Computed values

We ran r2SCAN+U on trigonal BaFeIrO₆ (space group #149) and found that its nearest-neighbour bond length d(Ir–O) is 1.90 angstrom, its nearest-neighbour bond length d(Fe–O) is 1.99 angstrom and its nearest-neighbour bond length d(Ba–O) is 2.70 angstrom.

When 2H-SnS₂ (+1.6% [112̄0] uniaxial strain) is calculated with DFT (LDA), the computed direct band gap is 1.539 eV. When unstrained SnS2 (P-3m1) is measured, the smallest direct gap is 2.88 eV (optical measurement).

We ran r2SCAN+rVV10 on monolayer Sb2Te3 on Sb(0001) and found that its unrelaxed separation energy per unit area is 0.364 J m⁻², its vertical separation dz at the interface is 2.90 angstrom, its WF of the contact is 4.18 eV and its VL shift on addition of the two-dimensional layer is 0.0247 eV.

When NaCoZrSe3 (space group P21/m) is calculated with DFT-r2SCAN, the formation energy per atom is -1.20 eV/atom.

When amorphous Hf66Ba18Al16 oxide is calculated with r2SCAN+rVV10 (remark: a learned potential made the glass), the ion-clamped dielectric constant is 3.84 and the ε_static is 17.0.

We ran DFT-r2SCAN on cubic ErAl₂ (space group #227) and found that its L* value is 84, its CIE 1976 a* coordinate is -3, its CIELAB b* is 4 and its chroma C* is 5.

When rhombohedral Am₆WO₁₂ (space group #148) is calculated with DFT-r2SCAN, the net magnetization is 1.89 μB/atom.

When C16H12Cl2OS (space group P21) is calculated with r2SCAN+rVV10, the hole mass along the b-axis is 1.8 m0 and the hole effective mass along the c axis is 2.0 m0.

We ran vdW-DF3-opt2 on Ti₂InC MAX phase and found that its elastic stiffness coefficient c33 is 256 GPa, its elastic stiffness coefficient c44 is 90.3 GPa and its elastic stiffness coefficient c66 is 112 GPa.

We ran r2SCAN+rVV10 on a BiOBr(001) (P4/nmm)/ZnSe(100) (F4̄3m) stack and found that its separation work is 0.40 J m⁻², its closest atomic contact across the interface is 2.98 angstrom and its interfacial dipole shift is -0.41 eV.

When hexagonal Ti₆Sb₂S (space group #189) is calculated with DFT-r2SCAN, the total spin magnetization with SOC is 1.09 μB per formula unit.

We ran r2SCAN+rVV10 on monoclinic NdBi₃S₆ (space group #11) and found that its phononic thermal conductivity κph parallel to the crystallographic a axis at 300 K from the BTE at the r2SCAN level is 1.14 W/m-K, its lattice thermal cond. κ_latt ∥ b (T = 300 K, r2SCAN, Boltzmann eq.) is 2.74 W/m-K, its κph ∥ c (300 K, BTE, r2SCAN) is 0.91 W/m-K, its r2SCAN BTE mean free path Λ50 at 50% thermal conductivity accumulation at 300 K is 17.4 nm, its isotope-pure κph at T = 300 K, averaged over directions (BTE, r2SCAN) is 1.62 W/m-K and its proportion of heat-carrying phonon scattering due to four-phonon interactions in an r2SCAN BTE calculation at 300 K is 7.5 %.

When Sc4NiPdCu2 (space group R-3m) is calculated with DFT-r2SCAN, the Sc 3d partial density of states at the Fermi level per eV per Sc atom is 0.77, the Ni 3d partial density of states at the Fermi level per eV per Ni atom is 0.50, the Pd 4d partial density of states at the Fermi level per eV per Pd atom is 0.18 and the Cu 3d partial density of states at the Fermi level per eV per Cu atom is 0.13.

We ran r2SCAN+U on triclinic K₂Mn(SeO₄)₂·2H₂O (space group #2) and found that its bulk modulus B is 32 GPa.

When Sr3Sn4 (space group Cmcm) is calculated with DFT-r2SCAN, the unscreened plasma frequency is 2.24 eV, the root mean square (RMS) electron velocity on the Fermi surface is 3.86 ×10⁵ m/s, the λ × ρ0 is 44.1 ×10⁻¹⁶ Ω m², the smallest principal plasma frequency is 1.56 eV, the highest plasma frequency ωp in any direction is 2.79 eV and the best-axis ρλ is 31.9 ×10⁻¹⁶ Ω m².

When hexagonal Sr₆IrSb₂ (space group #189) is calculated with r2SCAN+rVV10, the antimony electric field gradient (Vzz) is 0.63 ×10²¹ V/m², the electric field gradient asymmetry η at the antimony nucleus is 0.00, the magnitude of e²qQ/h at the Sb site is 8.29 MHz and the highest NQR transition frequency for Sb is 2.49 MHz.

We ran DFT-r2SCAN on cubic Ta₅CuS (space group #216) and found that its ⟨q_Bader⟩(Ta) is 0.53 e, its ⟨q_Bader⟩(Cu) is -1.02 e and its ⟨q_Bader⟩(S) is -1.63 e.

We ran r2SCAN+rVV10 on VNi2Te6 (space group C2/m) and found that its lattice parameter a is 12.45 angstrom, its lattice constant b is 3.745 angstrom, its cell parameter along the c axis is 10.75 angstrom, its ρ_calc is 6.840 g/cm3, its average nearest-neighbor distance is 2.574 angstrom and its lattice parameter β (conventional cell) is 115.1 deg.

We ran M06-SX on trigonal NaLi₂LaP₂ (space group #164) and found that its computed direct band gap is 1.883 eV.

We ran DFT-r2SCAN on tetragonal Nd₁₀S₁₉ (space group #86) and found that its density-of-states mass of conduction electrons is 0.41 m0, its 300 K effective density of conduction-band states NC is 6.7e+18 cm^-3, its energy separation to the next conduction band is 0.25 eV, its hole effective mass is 2.0 m0, its hole DOS mass mdh is 3.9 m0 and its NV (300 K) is 1.9e+20 cm^-3.

When monoclinic CH₆LiN₅O₅ (space group #14) is calculated with r2SCAN+rVV10, the E above hull is 331 meV per atom, the atomization energy per atom is 4.05 eV/atom and the ρ_calc is 1.71 g/cm3.

When trigonal HgPbSe (space group #156) is calculated with DFT-PBEsol, the ρ_calc is 9.527 g/cm3, the average nearest-neighbor distance is 2.963 angstrom, the cell parameter along the c axis is 5.301 angstrom and the average Pb-site bond length (6 nearest neighbors) is 3.049 angstrom.

We ran DFT-r2SCAN on orthorhombic CsZnGaF₆ (space group #74) and found that its magnitude of e²qQ/h at the Zn site is 11.6 MHz, its highest NQR transition frequency for Zn is 3.44 MHz, its gallium electric field gradient (Vzz) is 4.75 ×10²¹ V/m², its electric field gradient asymmetry η at the gallium nucleus is 0.08, its magnitude of e²qQ/h at the Ga site is 19.6 MHz and its highest NQR transition frequency for Ga is 9.83 MHz.

When orthorhombic Zn₂VO₄ (space group #74) is calculated with r2SCAN+U, the vibrational Helmholtz energy A_vib at 50 K is 64 meV per atom, the vibrational Helmholtz energy A_vib at 100 K is 62 meV per atom, the vibrational Helmholtz energy A_vib at 200 K is 54 meV per atom, the vibrational Helmholtz energy A_vib at 298 K is 37 meV per atom, the vibrational Helmholtz energy A_vib at 600 K is -50 meV per atom and the vibrational Helmholtz energy A_vib at 1000 K is -220 meV per atom.